Simulation summary

[HSE06] InTiZr (P63/mmc): volume per atom = 20.2 Å3/atom
[r2SCAN+U+rVV10] BrCl2MnTl (P4/mmm): E_f = -1.34 eV atom⁻¹
[SOGGA] Cl2KRb (Fm-3m): volume per atom = 27.7 Å3/atom
[PBEsol] ScGa2AlN4 (P-42m): E_f = -1.04 eV atom⁻¹
[DD-r2SCANH] Ag3CuS2 (I41/a): strong-absorption edge at α = 10 × 10⁴ cm⁻¹ = 2.599 eV, optical reflectance for 589 nm light = 28.91 %, refractive index n (λ = 589 nm) = 3.316, extinction coefficient k at 589 nm = 0.171, refractive index n (λ = 193 nm) = 1.964, extinction coefficient k at 193 nm = 1.705
[r2SCAN+rVV10 shifted to the HSE06 gap] Br6Rb2SnTl2 (C2/m): direct absorption onset at α = 1 μm⁻¹ = 3.28 eV, calculated optical absorption onset relative to E_g = 0.08 eV, direct absorption onset at α = 10 μm⁻¹ = 3.59 eV, direct optical absorption coefficient α at λ = 589 nm = 0.00 per μm, limiting efficiency of a 0.5-micrometre-thick solar cell based on the direct absorption spectrum = 2.3 %
[r²SCAN] Al3MnRu2Ti3 (P-62m) (remark: metallic, and in good metals electrons carry most of the heat): ratio of bulk modulus to shear modulus = 2.65, longitudinal wave speed c_L = 6.50 km s⁻¹, transverse acoustic velocity = 3.25 km s⁻¹, average speed of sound = 3.65 km s⁻¹, T_D = 445 K, κ_min = 1.2 W/(m K)
[r2SCAN with HSE06 band edges] diamond-cubic Ge (Fd-3m), Br on Ge's site (remark: further charges may be stable): (2+/+) double donor level above the valence band = 0.02 eV, (2+/+) double donor level below the conduction band = 0.74 eV, (+/0) donor level above the valence band = 0.36 eV, (+/0) donor level below the conduction band = 0.41 eV
[r²SCAN] NiY2Zn7 (P-4m2): unscreened Drude ħω_p = 5.55 eV, minimum unscreened plasma energy over polarizations = 4.40 eV, lowest plasmon frequency = 13.23 eV, plasmonic quality factor −ε_1/ε_2 at 633 nm = 0.99, solar energy absorption of an opaque layer = 29 %, luminous transmittance T_lum for a 10 nm thin film = 40 %
[r²SCAN] HgScPuO6 (P-31c): 5f orbital population per Pu atom (occupied states) = 4.7, barycentre of the filled part of the Pu 5f band referenced to the valence band edge E_v = -1.85 eV, 2p orbital population per O atom (occupied states) = 4.6, barycentre of the filled part of the O 2p band referenced to the valence band edge E_v = -2.36 eV
[r²SCAN] MnPtO4 (I41md): D_calc = 8.65 g/cm³, energy above the convex hull of competing phases = 21 meV/atom, E_coh = 4.65 eV atom⁻¹
[HSE06 + SOC] AsIn2P (P-4m2): intrinsic thermopower at 600 K = -515 uV/K, intrinsic thermopower at 900 K = -326 uV/K
[r²SCAN] pyrite-type S2Zn, (110) surface plane, terminated by S over Zn2S2: E_surf = 0.58 J m-2
[r²SCAN] Ge2LaO7Sc (C2): max. thickness-shear k² = 15.3 %, largest thin-film piezoelectric coefficient e_31,f = 1.05 C/m², maximum energy harvesting figure of merit = 8.1 GPa
[r²SCAN] As2P3SeY6 (C2/m): modulus of elasticity in shear = 61.5 GPa, Young's modulus (Y) = 149 GPa, Poisson's ratio = 0.21, D_calc = 5.00 g/cm³, modulus of hydrostatic compression = 87.2 GPa, A^U = 0.43
[HSE06] Cl8Hg2NiTl2 (P-1): size of the largest magnetic moment inside any nickel atomic sphere = 1.69 Bohr magnetons
[r2SCAN+rVV10] Fm-3m MgO(100) on I-42d AgInTe2(001): work of separation = 0.20 J m-2, shortest distance across the interface = 3.06 Å, interface dipole Δ = -0.33 eV
[r2SCAN+U+rVV10] Cl6CrPa (C2/m): effective DOS N_v (T = 300 K) = 2.5e+21 per cm³, ΔE to next VB (same spin) = 0.76 eV, E_VBM − E_VBM(opposite spin) = 2.92 eV
[r²SCAN] BiCuW2O8 (P-1): volume per atom = 13.3 Å3/atom [measured: BiCuW2O8 (P1): volume 13.12 Å³/atom (diffraction)]
[r²SCAN] La5Sc4Ag4 (I4/m): number of electrons outside the atoms per formula unit = 0.30
[r2SCAN+U] AgFeGe2O6 (C2/c): elastic stiffness constant C44 = 46.9 GPa, elastic stiffness constant C55 = 42.1 GPa, elastic stiffness constant C66 = 54.9 GPa, elastic stiffness constant C15 = 17.3 GPa, elastic stiffness constant C25 = 14.8 GPa, elastic stiffness constant C35 = 7.1 GPa
[r²SCAN] LiMoS4Ti (Imma): D_calc = 3.51 g/cm³, energy above the convex hull of competing phases = 121 meV/atom, E_coh = 4.62 eV atom⁻¹
[r2SCAN + SOC] C10H10BrClN2OS (P-1): VB spin splitting = 0.00 meV, VB spin-splitting coefficient α = 0.00 eV Å, spin-orbit-induced spin splitting in the conduction band = 0.00 meV, SOC-induced spin-splitting parameter α (conduction band) = 0.00 eV Å
[r2SCAN+rVV10 shifted to the HSE06 gap] Cl9K3Mg2Sr (P-3m1): direct absorption onset at α = 1 μm⁻¹ = 6.55 eV, calculated optical absorption onset relative to E_g = 0.44 eV, direct absorption onset at α = 10 μm⁻¹ = 7.43 eV, direct optical absorption coefficient α at λ = 589 nm = 0.00 per μm, limiting efficiency of a 0.5-micrometre-thick solar cell based on the direct absorption spectrum = 0.0 %